Computed values

compound	space group	case	measured	theory	remark	result
YTiZn4	F-43m	-	-	r2SCAN	-	dNN(Zn–Zn) 2.60 Å; dNN(Ti–Zn) 3.07 Å; dNN(Y–Zn) 3.07 Å
CsCl-type thallous chloride	-	after r2SCAN+rVV10 structural relaxation	band gap 3.2 eV (single crystal, luminescence excitation spectra)	B3LYP	-	calculated electronic band gap 3.24 eV
Sc7InN8	P4/mmm	-	-	LDA	-	calculated electronic band gap 0.00 eV
aluminum nitride (AlN)	-	vacancy–Mg complex (v_Al–Mg_Al)	-	r2SCAN	Mg_Al–v_Al can rearrange into a lower defect	metastable E(+1/0) - E_VBM -0.09 eV
Cs3ZnI5	Pnma	-	-	r²SCAN+rVV10	-	ΔEf -1.46 eV atom⁻¹
Zr-terminated ZrB2 (0001) (aluminium diboride structure) with a Ce (001) overlayer	-	-	-	r²SCAN+rVV10	-	work of separation W_sep 2.82 J m⁻²; min(W_sep, 2γ_metal) 2.82 J m⁻²; angle of contact 22 degrees; metal–substrate distance 2.89 Å
Cs2YMn3Cl12	R-3m	-	-	HSE06	-	calculated electronic band gap 0.00 eV
Cu8SeS5	F-43m	-	-	r2SCAN	-	ωp 2.22 eV; rms Fermi velocity ⟨v_F²⟩^(1/2) 3.54 ×10⁵ m/s; ρλ 36.8 ×10⁻¹⁶ Ω m²